According to r2SCAN+U, Ba2CeSbO6 (space group C2/m) has a spin splitting between the valence band edges of 3.11 eV and a spin splitting between the conduction band edges of 0.03 eV.
At the r2SCAN+rVV10 level, Hg$_2$BiTlBr$_4$ (space group Cm) shows a nearest-neighbour Bi–Br distance of 2.78 Å, a nearest-neighbour Bi–Hg distance of 3.05 Å, a nearest-neighbour Hg–Hg distance of 3.10 Å and a nearest-neighbour Tl–Hg distance of 3.18 Å.
At the r2SCAN with HSE06 band edges level, a S-on-F antisite defect in tetragonal YSF (remark: further charges may be stable) shows a transition level (+1/−1) above E$_v$ of 0.97 eV and a transition level (+1/−1) below E$_c$ of 1.31 eV.
According to r2SCAN shifted to the HSE06 gap + spin-orbit coupling, In$_2$Pb$_3$Br$_8$ (space group C2/m) has a calculated absorption onset energy minus bandgap of 0.02 eV, a direct absorption onset at α = 10 μm⁻¹ of 2.98 eV, a direct contribution to the absorption coefficient at 589 nm of 0.00 per μm and an ideal solar conversion efficiency of a 0.5 micron thick PV cell without phonon-assisted absorption of 12.6 %.
At the r2SCAN+SOC level, W2TiMoTe8 (space group P-6m2) (+1.5% strain along [11-20], no Poisson relaxation) shows a calculated E$_{gap}$ of 0.00 eV.
At the r2SCAN+rVV10 level, Cd4TeS3 (space group P-43m) shows a volume of 27.2 Å^3/atom.
At the r²SCAN level, AlHfC$_2$ (space group P4/mmm) ([001] axis strained uniaxially by +2.4%) shows a lowest ω$_{opt}$(Γ) (< 0 if imaginary) of 136.8 1/cm.
At the r2SCAN+rVV10 level, ordered AlSb$_{0.5}$As$_{0.5}$ (space group I$\bar{4}$2d) shows a conduction-band density-of-states effective mass of 0.80 m_0, an effective conduction band density of states (300 K) of 1.8e+19 cm^-3, a spacing of the two lowest CBs of 0.00 eV, an effective mass of a hole (m*$_h$) of 0.49 m_0, an effective hole mass for density of states calculations of 0.87 m_0 and a N$_v$ at 300 K of 2e+19 cm^-3.
At the HSE level, neutral interstitial Sn in ordered Sn$_{0.5}$Ge$_{0.5}$O (space group P4/nmm) (32-atom cell, chemical potentials of the pure elements) (remark: doubtful: it includes the strain energy of another functional's geometry) shows an energy of formation of 5.27 eV.
At the r²SCAN level, SrRh2(P2O7)2 (space group P-1) shows an effective electron mass at 3° to the [1$\bar{1}$$\bar{1}$] direction of 0.68 m_0, an effective electron mass at 12° to the [01$\bar{1}$] direction of 2.3 m_0 and a m$_e$* at 25° from the (100) plane normal of 14 m_0.
According to r2SCAN+rVV10 and r2SCAN, MgInGaTe4 (space group I-4) has a C16 of 1.4 GPa.
According to r²SCAN, LaRhPt (space group Imma) has a bulk elastic modulus of 153 GPa.
At the r²SCAN level, AlIn$_3$SbP$_2$As (space group Ima2) (+1% equibiaxial strain in (001)) shows a volume of 27.4 Å^3/atom.
According to TM, Al$_3$CuMg$_3$Si$_2$ (space group P$\bar{6}$2m) has a ΔH$_f$ of -0.13 eV per atom.
At the r²SCAN level, Ga$_3$ZnCa$_3$Ge$_2$ (space group P$\bar{6}$2m) shows a ΔH$_f$ of -0.54 eV per atom.
According to HSEsol, InBi$_7$Ag$_8$K$_8$Cl$_{40}$ (space group P$\bar{1}$) has a calculated E$_{gap}$ of 3.54 eV.
According to HSE, InAgAuPd (space group I$\bar{4}$m2) (-2.4% equibiaxial strain in (100)) has a lowest ω$_{opt}$(Γ) (< 0 if imaginary) of 93.93 1/cm.
According to HSE, ordered In$_{0.2}$Al$_{0.8}$N (space group R$\bar{3}$m) (under 8 GPa pressure) has a calculated direct band gap of 4.891 eV. Experiment gives In0.2Al0.8N (alloy, P63mc) a band gap of 4.44 eV (film, in the basal plane, 300 K, spectroscopic ellipsometry).
According to r2SCAN+rVV10, Bi$_3$AgTe$_5$ (space group C2/m) has an energy above the ground-state hull of 25 meV per atom, a cohesive energy of the solid of 2.80 eV per atom, a volumetric mass density of 7.67 g/cc and a ΔE$_f$ with SOC of -0.149 eV per atom.
At the r2SCAN+rVV10 with HSE06 band edges level, a Li-on-In antisite defect in InLiSe$_2$ (space group Pna2$_1$) (under the most favorable growth conditions for the defect) shows a defect formation energy at mid-gap of 1.29 eV.
According to r2SCAN+rVV10, CuGdSrSe$_3$ (space group Pnma) has a ΔH$_f$ of -1.79 eV per atom.
According to r2SCAN+rVV10, a film of orthorhombic TaNi$_3$(100) on monoclinic HgCdO$_2$(11$\bar{1}$) (remark: this method failed a lab check: work of separation) has a work per unit area to separate the interface into two free surfaces of 3.12 J/m^2.
According to r2SCAN+rVV10, C$_{18}$H$_9$Cl$_2$F$_3$N$_4$O (space group P2$_1$) has a V$_{zz}$(O) of 13.5 ×10²¹ V/m², an O quadrupolar asymmetry parameter η$_Q$ of 0.48, a modulus of the oxygen nuclear quadrupole coupling e²Qq/h of 8.36 MHz and a frequency of the uppermost O NQR line of 2.41 MHz.
At the r²SCAN level, Ni$_9$GeSb$_2$ (space group P4/mmm) ([001] axis strained uniaxially by -2%) shows a volume of 12.0 Å^3/atom.
At the r2SCAN+rVV10 level, L12 PtFe$_3$ shows a density of states N(E) averaged over approximately E$_F$ ± 0.2 eV of 0.949 states/eV per atom, a mean carrier speed at the Fermi energy of 2.998 10⁵ m/s, a DOS spin polarization near E$_F$ of -75.88 % and a largest local magnetic moment (spin contribution) of 3.104 μ_B. As measured, PtFe3 (Pm-3m) has an ordered moment of 2.7 μB (for Fe).
According to r²SCAN, Sn$_2$Ni$_3$Ca (space group P6$_3$/mmc) has a density of electronic states at ε$_F$ of 0.49 per eV per atom.
According to r²SCAN, TaNi4Ir (space group F-43m) has a density of electronic states at ε$_F$ of 0.62 per eV per atom.
According to GGA-PBEsol, ordered AlAs$_{0.25}$Sb$_{0.75}$ (space group P3m1) has a modulus of rigidity (Hill average) of 29.43 GPa, a Young's modulus (Voigt–Reuss–Hill average) of 75.28 GPa, a stiffness matrix element C11 of 99.45 GPa, a stiffness matrix element C12 of 38.77 GPa and a stiffness matrix element C13 of 29.36 GPa.
At the r²SCAN level, TbWO4Br (space group P-1) shows a number of 4p electrons per bromine atom in filled states of 5.5 and a VBM-referenced center of mass of the occupied Br 4p partial DOS of -1.30 eV.
At the HSE level, MgLi2SiS4 (space group I-42m) shows a volume of 19.9 Å^3/atom.
At the r²SCAN level, orthorhombic ZnSb shows a C11 of 99.6 GPa, a C12 of 32.8 GPa, a C13 of 32.7 GPa, a C22 of 112 GPa, a C23 of 28.4 GPa and a C33 of 100 GPa.
At the r²SCAN level, In$_5$Pt$_2$Ca$_4$ (space group P2/m) shows a width of the photon-energy range with hyperbolic dispersion of 0.00 eV and an interband ε$_2$ averaged over 800–2500 nm of 34.